Compound & Space group & System & Theory & Remark & Result & measured \\
\hline
hexagonal Ti & P6/mmm, #191 & at 6 GPa & DFT-PBEsol & - & minimum optical phonon frequency ω$_{min}$ at the Γ point (imaginary modes negative) 140.7 1/cm; orientation-averaged linear thermal expansion coefficient α$_L$(300 K) 6.708 10⁻⁶/K; α$_{⊥c}$(300 K) 8.671 10⁻⁶/K; linear thermal expansivity along c at 300 K 2.781 10⁻⁶/K; Grüneisen constant γ at 300 K 1.121; constant-pressure heat capacity at 300 K 23.84 J/(mol K) & Ti (P6/mmm) at ambient pressure: linear thermal expansion coefficient 8.36 10⁻⁶/K (polycrystal, 300 K, X-ray diffraction), linear thermal expansion coefficient 8.44 10⁻⁶/K (polycrystal, in the basal plane, 300 K, X-ray diffraction), linear thermal expansion coefficient 8.25 10⁻⁶/K (polycrystal, along c, 300 K, X-ray diffraction); Ti (P63/mmc) at ambient pressure: Grüneisen parameter 1.18 (at normal volume (V/V0 = 1)); Ti (phase not stated) at ambient pressure: heat capacity 25 J/(mol K) (293 K, labelled c_v in source) \\
rhombohedral TlLaSe$_2$ & R$\bar{3}$m, #166 & element: Tl & r²SCAN, harmonic & - & r2SCAN first phonon gap ω$_{top}$/ω$_{bottom}$ (no gap = 1) 1; zero-point energy (r2SCAN) 17.3 meV per atom; r2SCAN vibrational entropy at 298 K 195.6 J/(mol K); thallium phonon band centre ω$_{av}$ (r2SCAN) 39 1/cm; thallium mean force constant ⟨F⟩ calculated with r2SCAN 21 N/m; 1D u$_{rms}$(Tl) at 0 K (r2SCAN) 0.0475 Å & - \\
NiCu3P2 & Pn-3m & - & a learned potential, quasi-harmonic to first order, at constant pressure, on a structure that the potential relaxed and DFT didn't & - & constant-pressure heat capacity at 300 K from a machine-learning potential 141.6 J/(mol K) & - \\
trigonal Ti$_3$Ru$_2$Os & P$\bar{3}$m1, #164 & - & DFT-PBEsol & - & orientation-averaged linear thermal expansion coefficient α$_L$(300 K) 6.071 10⁻⁶/K; Grüneisen constant γ at 300 K 1.680; constant-pressure heat capacity at 300 K 138.24 J/(mol K); entropy at 298.15 K 159.30 J/(mol K) & - \\
rocksalt ScP & - & - & DFT-PBEsol & - & orientation-averaged linear thermal expansion coefficient α$_L$(300 K) 9.248 10⁻⁶/K; Grüneisen constant γ at 300 K 1.433; constant-pressure heat capacity at 300 K 44.40 J/(mol K); entropy at 298.15 K 45.72 J/(mol K) & - \\
LiTaH4 & P4/mmm & element: H & PET-MAD, harmonic, on a structure that the potential relaxed and DFT didn't & - & first phononic band gap edge ratio from a machine-learned interatomic potential (upper/lower, 1 when there is no gap) 1.33; vibrational zero-point energy calculated with a machine learning force field 166.1 meV per atom; vibrational contribution to the entropy at T = 298 K (ML potential) 60.0 J/(mol K); centroid of the H partial VDOS from a machine-learned force field (MLFF) 1229 1/cm; average spring constant of hydrogen atoms from a machine-learned force field (MLFF) 94 N/m; rms displacement of H along one axis at 0 K from a machine-learned potential 0.1218 Å & - \\
defect chalcopyrite ZnGa$_2$S$_4$ & I$\bar{4}$, #82 & - & PET-OMAD-S (machine-learned potential) & - & minimum optical phonon frequency ω$_{min}$ at the Γ point (imaginary modes negative) 105.0 1/cm; orientation-averaged linear thermal expansion coefficient α$_L$(300 K) 7.339 10⁻⁶/K; Grüneisen constant γ at 300 K 0.562; constant-pressure heat capacity at 300 K 156.80 J/(mol K); entropy at 298.15 K 200.55 J/(mol K) & ZnGa2S4 (phase not stated): heat capacity 164.6 J/(mol K) (300 K, smoothed values) \\
SrPd2P2 & Fmmm & - & PET-OMAD-S (machine-learned potential) & - & orientation-averaged linear thermal expansion coefficient α$_L$(300 K) 14.82 10⁻⁶/K; Grüneisen constant γ at 300 K 2.219; constant-pressure heat capacity at 300 K 119.80 J/(mol K); entropy at 298.15 K 166.90 J/(mol K) & - \\
LaSb5O12 & R-3m & - & PET-MAD corrected by r²SCAN, by thermodynamic integration & - & ΔH$_{fus}$ (DFT-corrected potential) 290 kJ/mol; ΔV$_{fus}$/V (interatomic potential with DFT correction) 8.8 %; m.p. 1583 K & - \\
LaN & P63mc & - & PET-OMat, harmonic, on a structure that the potential relaxed and DFT didn't & - & first phononic band gap edge ratio from a machine-learned interatomic potential (upper/lower, 1 when there is no gap) 1.38; vibrational zero-point energy calculated with a machine learning force field 43.5 meV per atom; vibrational contribution to the entropy at T = 298 K (ML potential) 57.6 J/(mol K) & LaN (cubic, Fm-3m): standard entropy 60.5 J/(mol K) (298 K) \\
rocksalt TaC & Fm$\bar{3}$m, #225 & at 5 GPa & DFT (LDA) & - & orientation-averaged linear thermal expansion coefficient α$_L$(300 K) 4.760 10⁻⁶/K; Grüneisen constant γ at 300 K 1.920; constant-pressure heat capacity at 300 K 36.70 J/(mol K); entropy at 298.15 K 40.26 J/(mol K) & TaC (NaCl type, Fm-3m) at ambient pressure: standard entropy 10.13 cal/(mol K) (298 K); TaC (cubic, Fm-3m) at ambient pressure: heat capacity 36.6 J/(mol K); TaC (fcc, Fm-3m) at ambient pressure: linear thermal expansion coefficient 6.29 10⁻⁶/K \\
rhombohedral YTlSe$_2$ & R$\bar{3}$m, #166 & - & DFT-PBEsol & - & entropy at 298.15 K 180.40 J/(mol K) & - \\
hexagonal TbHg$_3$ & P6$_3$/mmc, #194 & - & a learned potential, quasi-harmonic to first order, at constant pressure, on a structure that the potential relaxed and DFT didn't & - & constant-pressure heat capacity at 300 K from a machine-learning potential 102.8 J/(mol K) & - \\
tetragonal SrTmPb & I4/mmm, #139 & - & PET-OMat, quasi-harmonic to first order, at constant pressure (on a structure that the potential relaxed and DFT didn't) & - & constant-pressure heat capacity at 300 K from a machine-learning potential 75.3 J/(mol K) & - \\
tetragonal ZrTi$_2$Mo$_2$ & I4/mmm, #139 & - & a learned potential, harmonic, on a structure that the potential relaxed and DFT didn't & - & first phononic band gap edge ratio from a machine-learned interatomic potential (upper/lower, 1 when there is no gap) 1; vibrational zero-point energy calculated with a machine learning force field 28.9 meV per atom; vibrational contribution to the entropy at T = 298 K (ML potential) 176.5 J/(mol K) & - \\
tetragonal Fr$_2$PoI$_4$Br$_2$ & I4/mmm, #139 & - & r²SCAN+rVV10, harmonic, at constant volume & - & r2SCAN harmonic phonon heat capacity at 298 K 221.4 J/(mol K) & - \\
tetragonal CsLi$_3$Hg$_2$S$_4$ & I$\bar{4}$m2, #119 & - & PBEsol, harmonic & - & E$_{ZPE}$ from PBEsol phonons 34.5 meV per atom; phonon entropy at 298 K calculated with the PBEsol functional 356 J/(mol K); harmonic lattice specific heat at 298 K computed with the PBEsol functional 229 J/(mol K) & - \\
rhombohedral Al$_4$C$_3$ & - & - & PET-OMAD-S (machine-learned potential) & - & minimum optical phonon frequency ω$_{min}$ at the Γ point (imaginary modes negative) 158.7 1/cm; orientation-averaged linear thermal expansion coefficient α$_L$(300 K) 5.689 10⁻⁶/K; α$_{⊥c}$(300 K) 5.566 10⁻⁶/K; linear thermal expansivity along c at 300 K 5.934 10⁻⁶/K; Grüneisen constant γ at 300 K 1.134; constant-pressure heat capacity at 300 K 118.37 J/(mol K) & heat capacity 116.8 J/(mol K) (powder, 298.15 K, adiabatic calorimetry) \\
tetragonal ordered Rb$_{0.5}$K$_{0.5}$H & P4/mmm, #123 & - & DFT-PBEsol & doubtful & orientation-averaged linear thermal expansion coefficient α$_L$(300 K) 38.58 10⁻⁶/K; Grüneisen constant γ at 300 K 1.177; constant-pressure heat capacity at 300 K 40.34 J/(mol K); entropy at 298.15 K 57.54 J/(mol K) & - \\
tetragonal Fr$_2$TeI$_4$Br$_2$ & I4/mmm, #139 & - & r²SCAN+rVV10, harmonic, at constant volume & - & r2SCAN harmonic phonon heat capacity at 298 K 221.4 J/(mol K) & - \\
pentlandite Co$_9$S$_8$ & - & - & PBEsol+DMFT at 600 K with a fixed double counting & - & proportion of states on the magnetic ions at the poorer edge of the DMFT band gap, defined as 0 if the gap is absent or set by a broad band 0.0 %; electronic heat capacity coefficient by DMFT 19 mJ/(mol K²) & - \\
hexagonal KCdP & P$\bar{6}$m2, #187 & element: K & PBEsol, harmonic, at constant volume & - & harmonic lattice specific heat at 298 K computed with the PBEsol functional 71.1 J/(mol K) & - \\
cubic PtAuCu$_6$ & Fm$\bar{3}$m, #225 & - & PET-OMAD-S (machine-learned potential) & - & orientation-averaged linear thermal expansion coefficient α$_L$(300 K) 15.46 10⁻⁶/K; Grüneisen constant γ at 300 K 2.530; constant-pressure heat capacity at 300 K 196.80 J/(mol K); entropy at 298.15 K 281.76 J/(mol K) & - \\
trigonal NiZrSe$_2$ & P3m1, #156 & - & PBEsol, harmonic & - & ratio of upper to lower edge frequency of the lowest phonon band gap (PBEsol, 1 if no gap) 1; E$_{ZPE}$ from PBEsol phonons 32.5 meV per atom; phonon entropy at 298 K calculated with the PBEsol functional 129.2 J/(mol K) & - \\